Table 1. Ionization energy of some elements
Element	IE (eV)
Po	8.42
Er	6.11